Simulation summary

At the r2SCAN meta-GGA level, Ba2ZnWO6 in Fm-3m shows a VB1–VB2 splitting of 0.00 eV.
At the r2SCAN meta-GGA level, Sc at infinite dilution in Mo$_{7}$ScW$_{24}$ in Fm$\bar{3}$m, cubic (remark: with the Sc on W) shows a dopant heat of solution ΔH$_{sol}$ of 0.07 eV, an enthalpy of solution of the dopant at saturation of 0.07 eV, a volume change per dopant atom of 2.2 Å^3 and a binding energy E$_{bind}$ between a dopant atom and a vacancy of 0.10 eV.
According to r²SCAN+U+rVV10, Cl$_{8}$Fe$_{2}$Ga in Cm, monoclinic has an E$_{hull}$ of 118 meV/atom and a crystallographic density D$_{x}$ of 2.77 g/cc.
According to r²SCAN+U, CrFFeO$_{4}$ in C2/c, monoclinic has a C$_{44}$ of 20.6 GPa, a C$_{55}$ of 66.4 GPa, a C$_{66}$ of 34.0 GPa, a C$_{15}$ of 35.9 GPa, a C$_{25}$ of -5.1 GPa and a C$_{35}$ of -14.3 GPa.
At the r²SCAN+rVV10 and r²SCAN level, Zn3Te2Se in Cc (remark: signs depend on the cell's orientation) shows a piezoelectric polarisation per unit strain, e$_{11}$ of -0.03 C m⁻², a piezoelectric polarisation per unit strain, e$_{12}$ of 0.03 C m⁻², a piezoelectric polarisation per unit strain, e$_{13}$ of 0.00 C m⁻², a piezoelectric polarisation per unit strain, e$_{15}$ of -0.02 C m⁻², a piezoelectric polarisation per unit strain, e$_{24}$ of -0.02 C m⁻² and a piezoelectric polarisation per unit strain, e$_{26}$ of 0.03 C m⁻².
At the evGW0@PBEsol level, monoclinic O$_{3}$Y$_{2}$ ((010)-plane biaxial strain: +3%) shows a computed E$_{g}$ of 5.78 eV. Experiment gives unstrained O3Y2 (bixbyite, Ia-3) a band gap of 5.5 eV.
According to HLE17, Ag$_{2}$BaCaP$_{2}$ in P$\bar{3}$m1, trigonal (remark: doubtful) has a CBM effective mass of 0.46 m_0.
At the r2SCAN meta-GGA level, a disordered solid solution of Ta$_{0.5}$Au$_{0.5}$ in Im$\bar{3}$m, cubic (remark: The cell didn't keep the structure that is given, since it was strained by 19%, so its values are those of a distorted form) shows a mixing energy per atom (ΔE$_{mix}$) of 1.5 meV/atom, a symmetric Margules parameter W of 0.006 eV per shared site, a crystallographic density D$_{x}$ of 17.85 g/cc and an excess volume relative to Vegard's law of 5.8 %.
According to r2SCAN meta-GGA, Dy$_{3}$O$_{12}$Sb$_{5}$ in I$\bar{4}$3m, cubic has a shear modulus G of 48 GPa and a modulus of elasticity of 118 GPa.
According to r2SCAN meta-GGA, HfO$_{4}$Sn in I4$_{1}$md, tetragonal (temp. 300 K) has a lattice component of thermal conductivity (κ$_{l}$) of 20 W/m-K, a lattice thermal conductivity without isotope scattering of 21 W/m-K, a κ$_{lat}$ (grain size 100 nm) of 11 W/m-K, a thermal diffusivity α (lattice only) of 8.0 mm²/s, a C$_{V}$ per unit volume of 2.55 MJ/(m³ K) and a heat-capacity-weighted anharmonic phonon linewidth as a percentage of frequency of 1.2.
At the r2SCAN meta-GGA level, LiCo6Ge6 in P6/mmm shows an E$_{hull}$ of 20 meV/atom, a cohesion energy of 4.21 eV atom⁻¹ and a crystallographic density D$_{x}$ of 8.06 g/cc. Experiment gives it a density of 7.67 g/cm³.
At the OFR2 level, CdCu$_{7}$ in Fm$\bar{3}$m, cubic (pressurized to 10 GPa) shows a near-Fermi-level density of states (DOS, window half-width ≈ 0.2 eV) of 0.300 states/eV per atom.
According to r2SCAN meta-GGA, Ba$_{2}$NdO$_{6}$Ru in Fm$\bar{3}$m, cubic has a mean Bader basin volume V$_{Bader}$ of Ba of 23.6 Å^3, a mean Bader basin volume V$_{Bader}$ of Nd of 15.4 Å^3, a mean Bader basin volume V$_{Bader}$ of Ru of 9.6 Å^3 and a mean Bader basin volume V$_{Bader}$ of O of 13.7 Å^3.
At the sX-LDA level, wurtzite AlAs in P63mc (remark: doubtful: it includes the strain energy of another functional's geometry) shows an energy difference ΔE with respect to the zincblende phase of 5.38 meV/atom.
According to r2SCAN meta-GGA, AgF$_{5}$Zr in Immm, orthorhombic has a formation enthalpy of -3.16 eV atom⁻¹.
According to r²SCAN+U, FeLa$_{2}$O$_{6}$Zn in R$\bar{3}$, rhombohedral has a crystallographic density D$_{x}$ of 6.86 g/cc.
At the HSE06 hybrid DFT level, Al$_{5}$Nb$_{3}$O$_{12}$ in P6$_{3}$/mmc, hexagonal shows a computed minimum direct band gap of 2.53 eV and a computed E$_{g}$ (with SOC) of 1.96 eV.
At the HISS level, O$_{2}$Y(010) in C2/m, monoclinic (5.6-Å-thick slab) (remark: doubtful: it includes the strain energy of another functional's geometry) shows a γ$_{surf}$ of 1.55 J m-2.
According to HSE06 hybrid DFT, VO2 in P-1 (remark: the magnetic order is undecided) has a total magnetic moment per atom of 0.33 μB per atom.
At the r2SCAN meta-GGA level, Ce$_{2}$NOSb in I$\bar{4}$m2, tetragonal shows an E$_{hull}$ of 6 meV/atom, a cohesion energy of 5.85 eV atom⁻¹, a crystallographic density D$_{x}$ of 7.14 g/cc and a formation energy with SOC of -2.237 eV atom⁻¹.
According to r²SCAN+rVV10, anti-Ruddlesden-Popper Ca$_{4}$P$_{2}$O(101) covered by half-Heusler LiAlSi(100) has an ideal work of separation (W$_{sep}$) of 1.58 J m-2, a d$_{min}$ (film–substrate) of 2.39 Å and a dipole potential step across the interface of 1.61 eV.
According to HSE06 hybrid DFT, Al$_{2}$FeY in Cmcm, orthorhombic has a total magnetic moment per atom of 0.58 μB per atom.
According to r2SCAN meta-GGA, CoHfRuSc in F$\bar{4}$3m, cubic has a per-atom electron population of the occupied Ru(4d) states of 7.5 and a DOS-weighted average of E − E$_{F}$ over occupied Ru 4d states of -2.44 eV.
At the r2SCAN meta-GGA level, CCe$_{6}$O$_{5}$ in C2/m, monoclinic shows a cerium 5d density of states at the Fermi energy per eV per cerium atom of 0.43, a cerium 4f density of states at the Fermi energy per eV per cerium atom of 1.28, a carbon 2p density of states at the Fermi energy per eV per carbon atom of 0.055 and an oxygen 2p density of states at the Fermi energy per eV per oxygen atom of 0.021.
According to r²SCAN+U, Y2CoMnO6 in P21/c has a mean Co spin moment together with the spin it induces in its surroundings of 3 Bohr magnetons and a mean Mn spin moment together with the spin it induces in its surroundings of 3 Bohr magnetons.
According to B1WC, a Mo atom occupying a Se lattice site ($\mathrm{Mo_{Se}}$) (site 2 of 2) in 3R-GaSe (on 1 of 14 sublattice sites) has a net spin magnetic moment per cell of 2 Bohr magnetons and a highest spin magnetic moment among all atomic sites of 1.816 Bohr magnetons.
At the GW (G0W0@r²SCAN) level, Te-I shows a computed minimum direct band gap of 0.54 eV, a QP weight at the VBM of 0.74 and a QP renormalization factor Z$_{CBM}$ of 0.74. Measurements on it find a band gap of 0.32 eV (298 K).
According to r2SCAN meta-GGA, Ba$_{3}$BiO in P6$_{3}$/mmc, hexagonal has a shear modulus G of 15 GPa and a modulus of elasticity of 38 GPa.
At the r²SCAN+rVV10 level, C$_{6}$H$_{4}$Cl$_{2}$CoN$_{2}$ in Pnma, orthorhombic shows a formation enthalpy of -0.14 eV atom⁻¹.
At the r²SCAN+rVV10 level, CuFr$_{2}$S$_{4}$Ta in Fddd, orthorhombic shows a formation enthalpy of -1.28 eV atom⁻¹.
At the HSE12s level, Ta2NbRe4 in C2/m shows a computed E$_{g}$ of 0.00 eV.
According to HSE06 hybrid DFT, Sn2Sb2Te2Se3 in Cm has a formation enthalpy of -0.21 eV atom⁻¹.